[measured] Tb3Se4 (I-43d, Z = 4, diffraction): cell volume V = 661 Å³
[measured] Ca5P3O12F (P63/m, Z = 2, diffraction): cell volume V = 525 Å³
[measured] BCl (P42/nmc, Z = 8, diffraction): cell volume V = 357 Å³
[measured] SmBr3 (Cmcm, Z = 4, powder X-ray diffraction): cell volume V = 468 Å³
[measured] Cu2O (cuprite, Pn-3m, Z = 2): cell volume V = 77 Å³
[measured] Tl2Ba2Ca2Cu3O10 (I4/mmm, Z = 2): cell volume V = 528 Å³
[measured] La4InSbS9 (P41212, Z = 8, 293 K, diffraction): cell volume V = 2990 Å³
[measured] C10H5Cl4NS2 (P21, 44 atoms per cell, 303 K, diffraction): cell volume V = 672 Å³
[measured] V2O5 (Pmn21, 14 atoms per cell, diffraction): cell volume V = 181 Å³
[measured] CsInTe2 (C2/c, 64 atoms per cell, 293 K, diffraction): cell volume V = 2720 Å³
[measured] AlMn3C (E2_1, Pm-3m, 5 atoms per cell): cell volume V = 58 Å³
[measured] GdMg2 (Fd-3m, Z = 8, diffraction): cell volume V = 630 Å³